First-principles data

According to DFT (r2SCAN), orthorhombic Cr<sub>2</sub>Ge in No. 63 has a largest atomic moment of 3.29 μB, a magnetisation of 0.00 T and a size of the spin polarisation at Fermi level of 0.00 %.
At the hybrid DFT (HSE06) level, tetragonal Mg<sub>4</sub>VO<sub>5</sub> in No. 87 shows a largest atomic moment of 2.20 μB, a magnetisation of 0.00 T and a lead of parallel spins over the best other order of -41 meV per magnetic atom.
At the DFT (r2SCAN) level, hexagonal tantalum diboride in No. 194 (remark: the magnetic order is undecided) shows a largest atomic moment of 0.20 μB, a magnetisation of 0.25 T and a size of the spin polarisation at Fermi level of 60 %.
At the DFT (r2SCAN) level, α-manganese(IV) oxide shows a largest atomic moment of 2.46 μB, a magnetisation of 0.00 T and a lead of parallel spins over the best other order of -43 meV per magnetic atom. Measurements on MnO2 (P42/mnm) find an ordered moment of 2.34 μB (for Mn).